Calculated properties

TiCo$_4$Au [F$\bar{4}$3m, No. 216] by r²SCAN => Fermi-level density of states g(E$_F$) in the presence of SOC 1.01 per eV per atom
ordered Mg$_{0.5}$Hg$_{0.5}$Se [P$\bar{4}$m2, No. 115], lithium substitutional on mercury (Li$_\text{Hg}$) by HSE => (+1/−1) transition level above the valence band 0.38 eV, (+1/−1) transition level below the conduction band 1.14 eV
WMoSn [I4/mmm], at 3 GPa by GGA-PBEsol => density of states N(E) averaged over approximately E$_F$ ± 0.2 eV 0.324 states/eV per atom
yttrium disulfide [C2/m, No. 12], electron carriers by HSE06 with spin–orbit coupling => Seebeck coefficient α for a doping density of 1e+18/cm³ at 900 K -624 μV K⁻¹, Seebeck coefficient α for a doping density of 1e+19/cm³ at 900 K -428 μV K⁻¹, Seebeck coefficient α for a doping density of 1e+20/cm³ at 900 K -251 μV K⁻¹, Seebeck coefficient α for a doping density of 1e+21/cm³ at 900 K -139 μV K⁻¹
BaCo2V2O8 [I41/acd], at 600 K by r2SCAN+U => a-axis lattice thermal conductivity 1.4 W/(m K), κ$_{ph}$ ∥ b 1.4 W/(m K), lattice thermal conductivity κ$_l$ in the c direction 2.2 W/(m K)
Ni4Rh4Pt [I4/mmm] by r²SCAN => average Bader volume per Ni atom 10.5 Å3, average Bader volume per Rh atom 14.1 Å3, average Bader volume per Pt atom 16.8 Å3
Cu$_2$As [Fm$\bar{3}$m, No. 225] by MACE-MPA-0 (machine-learned potential) => lowest zone-centre optic mode frequency (negative when imaginary) 110.7 cm⁻¹
Ni(111)/RbNdO$_2$(0001) by r2SCAN+rVV10 with HSE06 band edges (remark: this method failed a lab check: a barrier's change between two metals on one substrate; 4f levels left out) => Φ$_{Bn}$ 4.07 eV, Φ$_{Bp}$ 0.715 eV
strontium hydride chloride [P4/nmm, No. 129], hole transport by HSE06 with spin–orbit coupling (remark: The holes are so heavy that they may hop rather than move in bands, which the calculation assumes) => Seebeck coefficient α for a doping density of 1e+18/cm³ at 300 K 776 μV K⁻¹, Seebeck coefficient α for a doping density of 1e+19/cm³ at 300 K 578 μV K⁻¹, Seebeck coefficient α for a doping density of 1e+20/cm³ at 300 K 379 μV K⁻¹, Seebeck coefficient α for a doping density of 1e+21/cm³ at 300 K 175 μV K⁻¹
a-Al$_{0.86}$Hf$_{0.14}$O$_{1.57}$ by r2SCAN+rVV10 (remark: a learned potential made the glass) => κ$_{min}$ (Cahill-Pohl, 300 K) 1.3 W/(m K), Cahill-Pohl minimum thermal conductivity at high temperature 1.7 W/(m K), longitudinal speed of sound 7.02 km/s, v$_T$ 3.83 km/s
Ag5Au5Al2 [C2/m] by r²SCAN => electric field gradient V$_{zz}$ at Al 0.16 ×10²¹ V/m², asymmetry parameter of the electric field gradient at Al 0.74, magnitude of C$_Q$(Al) 0.584 MHz, highest Al NQR frequency 0.161 MHz
BaMgRhIn$_2$ [P4/mmm, No. 123] by r²SCAN => magnitude of C$_Q$(Mg) 17.9 MHz, highest Mg NQR frequency 5.36 MHz, electric field gradient V$_{zz}$ at Rh 1.73 ×10²¹ V/m², asymmetry parameter of the electric field gradient at Rh 0.00, electric field gradient V$_{zz}$ at In -28.2 ×10²¹ V/m², asymmetry parameter of the electric field gradient at In 0.34
ZnScInS3 [Cmcm] by r²SCAN => E$_{form}$ -1.27 eV/atom
LiBaSb [P$\bar{6}$m2, No. 187] by GW (G0W0@PBE) => computed E$_{gap}$ 1.12 eV
CrTi$_3$Te$_6$ [R$\bar{3}$, No. 148] by r²SCAN => Fermi-level density of states g(E$_F$) in the presence of SOC 0.59 per eV per atom
ordered Sr$_{0.5}$Ca$_{0.5}$O$_2$ [C2/m, No. 12], (100) slab, outermost layer O, subsurface O and SrCa, from the bulk band edges by r²SCAN => surface IP 4.71 eV
SrGaGeH [P3m1, No. 156] by r²SCAN => energy above hull (E$_{hull}$) 0.0 meV atom⁻¹, crystal binding energy relative to isolated atoms 3.30 eV/atom, crystallographic density D$_x$ 5.00 g/cm^3
LiFe$_2$Ga$_2$RhO$_8$ [P4$_3$2$_1$2, No. 96] by r2SCAN+U => crystallographic density D$_x$ 5.64 g/cm^3, energy relative to competing phases 19 meV atom⁻¹
NbMoO$_4$ [Cmmm, No. 65], double counting: fixed, bands: r2scan, kelvin: 600 by r2SCAN+DMFT at 600 K with a fixed double counting => sensitivity of the electrical resistivity to a factor-of-ten decrease in the assumed scattering rate 80 %
BaZnPF [P4/nmm, No. 129] by r2SCAN shifted to the HSE06 gap => computed absorption onset energy minus bandgap 1.44 eV, threshold energy for direct absorption of 10 per micrometer 3.50 eV, α$_{dir}$(589 nm) 0.19 per μm, theoretical maximum power conversion efficiency of a 0.5 μm thick solar cell from direct absorption 6.0 %
K$_8$At$_3$Br$_4$ [C2/m, No. 12] by r2SCAN+rVV10 => number of interstitial electrons per formula unit 0.51
Ga5AlN4Sb2 [P3m1] by HISS => atomic volume 16.2 Å³ per atom
LiTi$_2$O$_4$ spinel by GGA-PBEsol => unit-cell edge length a 8.350 Å; vs observed: a = 8.403 Å (normal spinel, powder x-ray diffraction)
CoGeTe [Pbca] by r²SCAN => energy above hull (E$_{hull}$) 18 meV atom⁻¹, crystal binding energy relative to isolated atoms 3.75 eV/atom, crystallographic density D$_x$ 8.08 g/cm^3, E$_{form}$ (SOC) -0.116 eV/atom
MnPt$_5$ [Cmmm, No. 65] by GGA-PBEsol => current-weighted electron mean free path at 300 K 9.0 nm, spin polarisation of the current towards the majority spin 33 %
AgMgInSe$_3$ [Cm, No. 8], 300 K by r2SCAN+rVV10 => median MFP of heat-carrying phonons 12 nm, median velocity of the phonons responsible for heat conduction 1.6 km/s, median relaxation time τ of the heat carriers 8.4 ps
Cd$_3$HgS$_3$Se [Cm, No. 8], (010) slab, 6.3 Å thick by r²SCAN => surface IP 6.15 eV
Ti$_3$Pd$_{12}$Ag [P4/mmm, No. 123] by r²SCAN => wavelength of the reflectance dip 480 nm, reflectivity at the dip wavelength 61 %
Cu$_2$ZnSiSSe$_3$ [Cc, No. 9] by HSE => E$_{form}$ -0.58 eV/atom
VFePt6 [P4/mmm] by r²SCAN => abs. cross section per particle volume (small sphere in water, 400–700 nm) 8.7 μm²/μm³, abs. cross section per particle volume (small sphere in water, 700–1350 nm) 2.5 μm²/μm³
KBiNiBr6 [P312] by r2SCAN+U+rVV10 => E(VB) − E(VB−1) in the spin channel of the valence-band maximum 0.01 eV
PdPt2Zn [Cmmm] by r²SCAN => modulus of rigidity 71.0 GPa, Young's modulus of elasticity 192 GPa, Poisson's coefficient ν 0.35, crystallographic density D$_x$ 15.9 g/cm^3, inverse volume compressibility 216 GPa, A^U 0.60